{"compound": "Ga4Sm9(110)", "space_group": "I4/m, No. 87", "system": "Sm-terminated, with Sm and Ga beneath and, on the other side, Ga-terminated, with Sm and Sm beneath", "method": "DFT-r2SCAN", "mean surface energy γ [J m⁻²]": 1.13, "mean direction-averaged surface stress (tensile positive) [N/m]": 1.2}
{"compound": "VCa2O4", "space_group": "I-42d, No. 122", "method": "r2SCAN+U", "Néel point [K]": 9.8, "magnetic transition temperature from mean-field theory (MFT) [K]": 15, "θCW [K]": -15, "bandwidth of spin-wave excitations [meV]": 8.0, "maximum spin wave speed c_max [km/s]": 3.3, "slowest magnon speed [km/s]": 2.1}
{"compound": "InCu2IrSc4", "space_group": "R-3m, No. 166", "method": "DFT-r2SCAN", "Sc–Ir nearest-neighbor distance [Å]": 2.67, "Sc–Cu nearest-neighbor distance [Å]": 2.77, "Sc–In nearest-neighbor distance [Å]": 2.95}
{"compound": "Cu2Mg2Ge", "space_group": "C2/c, No. 15", "method": "DFT-r2SCAN", "perceptual lightness L*": 80, "CIELAB a*": 0.00, "b*": -1, "CIELAB chroma C*": 1}
{"compound": "amorphous O-Al-Hf (25 at.% Al and 12.5 at.% Hf, balance O)", "system": "vanadium incorporated on the hafnium site, site-to-site average", "method": "DFT-HSE06", "remark": "this method missed its lab check; a learned potential made the glass", "unrelaxed charge transition level from E_VBM, -1 → 0 in the -1 geometry [eV]": 1.40, "unrelaxed charge transition level, energy below E_CBM, -1 → 0 in the -1 geometry [eV]": 4.33, "unrelaxed charge transition level from E_VBM, -2 → -1 in the -2 geometry [eV]": 3.34, "unrelaxed charge transition level, energy below E_CBM, -2 → -1 in the -2 geometry [eV]": 2.39}
{"compound": "TiSe3", "space_group": "P21/m", "method": "r2SCAN+rVV10", "interlayer sliding barrier [meV/Å^2]": 2.18, "interlayer sliding barrier (at the harder gap if there are two) [meV/Å^2]": 2.18}
{"compound": "VPd2Te4", "space_group": "C2/m, No. 12", "method": "DFT-r2SCAN", "maximum ρλ over the transport axes [×10⁻¹⁶ Ω m²]": 34.0}
{"compound": "Sn3ZrSe8", "space_group": "P-3m1, No. 164", "system": "sheared by +2.25% between the [11-20] and [0001] axes", "method": "r2SCAN+D3(BJ)", "strain energy Es [meV/atom]": 0.381, "shearing stress [GPa]": 0.204}
{"compound": "Au2Ti", "space_group": "I4/mmm, No. 139", "system": "ε_biax = +2.4% in the (100) plane, all other strains zero", "method": "AM05", "theoretical band gap [eV]": 0.00}
{"compound": "CoLa4N", "space_group": "C2/m, No. 12", "method": "r2SCAN+rVV10", "La 5d orbital occupancy per atom": 2.0, "occupied La 5d band centre relative to EF [eV]": -1.70, "La 4f orbital occupancy per atom": 0.2, "occupied La 4f band centre relative to EF [eV]": -1.69, "Co 3d orbital occupancy per atom": 7.9, "occupied Co 3d band centre relative to EF [eV]": -1.90}
{"compound": "BaSn5", "space_group": "P6/mmm", "method": "revPBE", "compressional wave velocity vp [km/s]": 2.79, "transverse sound velocity vt [km/s]": 1.42, "Debye temperature TD [K]": 147, "observed": "Debye temperature = 182 K (roughly, from the low-temperature heat capacity, on a single crystal)"}
{"compound": "Pt2NpGe2", "space_group": "I4/mmm, No. 139", "method": "BEEF-vdW", "remark": "not the ground state", "V/N [A^3/atom]": 19.3}
{"compound": "Mg2NiSi2", "space_group": "C2/m", "method": "DFT-r2SCAN", "Ni–Si nearest-neighbor distance [Å]": 2.29, "Mg–Si nearest-neighbor distance [Å]": 2.75}
{"compound": "Y8InSe4", "space_group": "I4/m", "method": "r2SCAN+rVV10", "Se 4p orbital occupancy per atom": 4.5, "occupied Se 4p band centre relative to EF [eV]": -4.69}
{"compound": "Ga4P2AsSb", "space_group": "P3m1, No. 156", "method": "optB88-vdW", "V/N [A^3/atom]": 24.3}
{"compound": "CuNi3", "space_group": "R-3m, No. 166", "method": "r2SCAN+SOC", "net spin magnetization [T]": 0.40}
{"compound": "sellaite (magnesium difluoride)", "system": "S(F), growth conditions most conducive to defect formation", "method": "r2SCAN with HSE06 band edges", "remark": "further charges may be stable", "charge-state +3 formation energy (EF at the VB maximum) [eV]": -4.89, "charge-state +2 formation energy (EF at the VB maximum) [eV]": -2.04, "charge-state 0 formation energy (EF at the VB maximum) [eV]": 3.15, "charge-state -1 formation energy (EF at the VB maximum) [eV]": 8.83}
{"compound": "CrGe2", "space_group": "I4/mmm, No. 139", "system": "in the unit cell of CrSi2", "method": "DFT-PBEsol", "frequency of the lowest Γ-point optical mode (negative values denote imaginary frequencies) [cm^-1]": 255.0}
{"compound": "double perovskite Sr2AlTaO6", "space_group": "Fm-3m", "system": "(100) surface, ending in Sr2O2 over AlTaO4, from the bulk band edges", "method": "DFT-r2SCAN", "surface electron affinity χ [eV]": -0.02}
{"compound": "Zr4SrTe8", "space_group": "C2/m, No. 12", "method": "r2SCAN+rVV10", "electronic density of states at the Fermi level N(EF) [per eV per atom]": 0.42}
{"compound": "Gd3NCl6", "space_group": "P-1", "method": "DFT-r2SCAN", "B0 [GPa]": 35}
{"compound": "SnTiO3", "space_group": "P2_1/m, No. 11", "system": "H(i)", "method": "DFT-HSE06", "E(+1/0) - E_VBM [eV]": 2.09, "E_CBM - E(+1/0) [eV]": 1.00}
{"compound": "strontium scandate", "space_group": "Cmcm, No. 63", "method": "DFT-r2SCAN", "√⟨u²⟩ per Cartesian component for Sr at 0 K [Å]": 0.038, "√⟨u²⟩ per Cartesian component for Sc at 0 K [Å]": 0.040, "√⟨u²⟩ per Cartesian component for O at 0 K [Å]": 0.055}
{"compound": "Pt5MnSi", "space_group": "P4/mmm, No. 123", "method": "r2SCAN+SOC", "magnetocrystalline anisotropy constant [MJ/m³]": -4.92, "magnetocrystalline anisotropy (MCA) [meV per magnetic atom]": -3.3, "net spin magnetization [T]": 0.48}